Formula, Symmetry, System, Method, Remark, Result, lab value
w-boron nitride(21-30) surface, -, "BN-terminated, with BN beneath, from the bulk band edges", r2SCAN, -, surface ionization energy 6.7 eV, -
barium titanium germanate, "Cmm2, no. 35", r2SCAN+rVV10 optimized structure, r2SCAN, -, electronic permittivity 3.31, -
La2Pd3ZnAs4 (lanthanum palladium zinc arsenide), "P-4m2, no. 115", -, r2SCAN, -, "electrons per atom (filled shells, La 5d) 2.1; band centre from the Fermi level (filled shells, La 5d) -3.10 eV; electrons per atom (filled shells, La 4f) 0.2; band centre from the Fermi level (filled shells, La 4f) -1.90 eV; electrons per atom (filled shells, Pd 4d) 9.2; band centre from the Fermi level (filled shells, Pd 4d) -3.76 eV", -
La2CoCuGe4 (lanthanum cobalt copper germanide), "Amm2, no. 38", -, r2SCAN, -, "electrons per atom (filled shells, Cu 3d) 9.7; band centre from the Fermi level (filled shells, Cu 3d) -3.63 eV; electrons per atom (filled shells, Ge 4s) 1.4; band centre from the Fermi level (filled shells, Ge 4s) -8.72 eV; electrons per atom (filled shells, Ge 4p) 2.8; band centre from the Fermi level (filled shells, Ge 4p) -3.00 eV", -
CNY4, "C2/m, no. 12", -, "r2SCAN, from the Fermi surface", -, mean plasma frequency 2.77 eV, -
Na2Cu2PaSe4, C2/m, -, r2SCAN, -, energy above hull 32 meV/atom; cohesive energy 4.05 eV/atom; density 5.82 g/cm³; formation energy with spin-orbit coupling -1.111 eV/atom, -
intermetallic YRuGa3, "Pm-3m, no. 221", "neutral Y vacancy defect (Vac_Y), Y-rich regime", r2SCAN, -, formation energy 3.2 eV, -
Rb3PuO4(OH)2·H2O, "P21/c, no. 14", -, r2SCAN, -, net magnetic moment 0.1 μB/atom, -
CdAs2, I4122, -, r2SCAN, -, electron-phonon coupling λ with 0.1 holes per atom in r2SCAN 1.21; logarithmic mean energy of the phonons that couple with 0.1 holes per atom in r2SCAN 7.8 meV; superconducting temperature by anisotropic theory with 0.1 holes per atom in r2SCAN 8.7 K; superconducting temperature with 0.1 holes per atom in r2SCAN 8.4 K, -
Ca2BiNiO6, P21/m, -, HSE06, -, computed band gap 0.3 eV, -
Mg2CdZn2Te5 (magnesium cadmium zinc telluride), "I-4m2, no. 119", -, perturbation theory (r2SCAN), -, "electronic permittivity, as AMSET was given it 6.5", -
Sn2Te5 (tin telluride), "C2/m, no. 12", -, r2SCAN+rVV10, -, density 5.93 g/cm³; energy above competing phases 74 meV/atom; cohesive energy 2.87 eV/atom, -
cubic C(111)/orthorhombic BaSi2O5(100) interface, -, -, r2SCAN+rVV10, -, shortest distance across 3.09 Å, -
α-As2Te3, C2/m, -, LDA, -, volume 27 Å³/atom, "volume 28.35 Å³/atom (300 K, diffraction)"
GeO6Sn3, "R3, no. 146", -, rVV10, -, formation energy -1.6 eV/atom, -
rock-salt LaSe, Fm-3m, "(110) surface, ending in half a plane of LaSe over LaSe", r2SCAN+rVV10, -, outer atoms move out from slab middle (La) -0.33 Å; outer atoms move out from slab middle (Se) 0.10 Å, -
Al20.6Si11.4Ti4.8O63.2 glass, -, -, r2SCAN, a learned potential made the glass, static dielectric constant 7.469, -
NaTlNpCl6 (sodium thallium neptunium chloride), "P-31c, no. 163", -, r2SCAN+U, -, "electrons per atom (filled shells, Cl 3p) 5.4; band centre from the valence band top (filled shells, Cl 3p) -1.68 eV", -
V7MnFe16Ga4Al4, I4/mmm, -, r2SCAN, -, formation energy -0.2 eV/atom, -
tetragonal dimanganese boride, "I4/mcm, no. 140", -, r2SCAN, -, bulk modulus 219 GPa, -
intermetallic Ru4NiAl5, "C2/m, no. 12", -, HSE06, -, computed band gap 0.0 eV, -
cubic LaS(100)/orthorhombic La3TaO7(001) interface, -, -, r2SCAN+rVV10, this method failed a lab check: work of separation, work of separation 0.984 J/m², -
intermetallic TiFeBe2, "Fm-3m, no. 225", -, r2SCAN, -, mean energy of a set of vacancies 0.88 eV, -
barium hypomanganate, "R-3m, no. 166", -, r2SCAN, -, free path beyond which half of the heat is carried at 300 K by the Boltzmann equation in r2SCAN 7.1 nm; share of the heat-carrying phonons' scattering that is by four-phonon collisions at 300 K by the Boltzmann equation in r2SCAN 30.4 %, -
lead zirconium oxide, "P21/c, no. 14", -, r2SCAN, -, "electrons per atom (filled shells, Pb 6s) 1.8; band centre from the valence band top (filled shells, Pb 6s) -5.45 eV; electrons per atom (filled shells, Pb 6p) 1.0; band centre from the valence band top (filled shells, Pb 6p) -2.71 eV; electrons per atom (filled shells, Zr 4d) 1.7; band centre from the valence band top (filled shells, Zr 4d) -3.22 eV", -
PbZr3O8 (lead zirconium oxide), "I-42m, no. 121", -, r2SCAN, signs depend on the cell's orientation, electrons' part of the Pockels coefficient (r41) 0.19 pm/V; electrons' part of the Pockels coefficient (r63) 0.17 pm/V, -
intermetallic Ti6Ir7Al16, "Fm-3m, no. 225", 193Ir Mössbauer spectrum, r2SCAN, -, mean isomer shift against Ir metal 0.88 mm/s, -
intermetallic Co2Pd3, "R-3m, no. 166", -, r2SCAN, -, shear modulus 68.5 GPa; Young's modulus 182 GPa; Poisson ratio 0.33; density 10.8 g/cm³; hydrostatic bulk modulus 176 GPa; universal anisotropy index 0.89, -
intermetallic Ca2Pd2Pt, "C2/c, no. 15", -, r2SCAN, -, states at Fermi level with spin-orbit coupling 0.34 per eV per atom, -
intermetallic Au2AgZn, "P4/mmm, no. 123", -, r2SCAN, without LO-TO splitting, highest zone-center phonon frequency 169 cm-1, -
AsBaO6V, "P21/c, no. 14", -, r2SCAN, -, mean Bader charge (Ba) 1.71 e; mean Bader charge (V) 2.31 e; mean Bader charge (As) 2.81 e; mean Bader charge (O) -1.14 e, -
LaPtGe2 (lanthanum platinum germanide), "Immm, no. 71", -, r2SCAN, -, volume 21 Å³/atom, -